formula & symmetry & system & functional & calculated band gap [eV] & experiment \\
\hline
Ag$_{5}$As & #38 & - & r2SCAN meta-GGA & 0.00 & - \\
CoFeRhSe$_{4}$ & #91 & - & HSE06 hybrid DFT & 1.16 & - \\
C20H14N6PdS4 & P-1 & - & HSE06 hybrid DFT & 1.08 & - \\
chalcopyrite AgAlSe2 & I-42d & - & HSEsol & 2.24 & band gap 2.7 eV (powder, diffuse reflectance) \\
Co$_{4}$Fe$_{3}$Ni & #115 & - & GGA-PBEsol & 0.00 & - \\
KSbPo2 & C2/c & - & HSE06 hybrid DFT & 0.90 & - \\
CaMg$_{5}$Se$_{6}$ & #12 & P = 4 GPa & DD-RSH-CAM & 3.55 & - \\
PdSiTe$_{2}$ & #122 & - & HSE06+D3 & 0.42 & - \\